r2SCAN gives a Ni$_2$HfGe$_2$(100) slab [No. 139] (t$_{film}$ = 5.7 Å) a calculated bandgap energy of 0.0 eV.
HSE06 predicts that CoPd$_7$ [No. 139] has a calculated bandgap energy of 0.0 eV.
PBEsol predicts that SrCO$_3$ [No. 160] ((11$\bar{2}$0)-plane biaxial strain: -0.75%) has a calculated bandgap energy of 4.4 eV.
HSE06 gives LiPrTiO$_4$ [No. 129] (remark: 4f levels left out) a calculated bandgap energy of 4.0 eV.
HSE06 gives C$_{28}$H$_{28}$O$_2$P$_2$ [No. 2] a calculated bandgap energy of 5.1 eV.
HSE06 predicts that Rb$_2$HfI$_2$Cl$_4$ [No. 139] has a calculated bandgap energy of 4.1 eV.
HSE12s predicts that Ti$_2$ZnN MAX phase has a calculated bandgap energy of 0.0 eV.
r2SCAN+rVV10 predicts that PbZr$_3$O$_2$ [No. 7] has a calculated bandgap energy of 0.0 eV.
r2SCAN+U gives CoAs$_2$O$_6$ [No. 162] a calculated bandgap energy of 3.2 eV.
HSE06 gives MgHgS2 [P3m1] a calculated bandgap energy of 1.7 eV.
HSE06 predicts that LiBa$_3$RuIrO$_9$ [No. 186] has a calculated bandgap energy of 1.8 eV.
BLYP+D3(BJ) gives Cd$_6$S$_5$Se [No. 160] (at 2 gigapascals) a calculated bandgap energy of 0.9 eV.
HSE06 gives LaAu$_2$(SO$_4$)$_4$ [No. 12] a calculated bandgap energy of 2.0 eV.
HSE06 predicts that Sr$_2$ZnTe$_3$ [No. 62] has a calculated bandgap energy of 2.2 eV.
HSE06 predicts that Ag$_2$V$_2$O$_7$ [No. 15] has a calculated bandgap energy of 1.9 eV.
vdW-DF3-opt2 gives CsSc(SeO3)2 [Pnma] a calculated bandgap energy of 4.2 eV. As measured, it has an optical gap of 5.2 eV (298 K, UV-vis diffuse reflectance).